First-principles data

According to r2SCAN+D3, C1b MnNiSb has a spin moment of manganese of 3.85 μB and a spin moment of nickel of 0.19 μB. When it is measured, the ordered moment is 3.85 μB (for Mn, XMCD sum rules) and the ordered moment is 0.19 μB (for Ni, at 15 K, by polarised neutron scattering).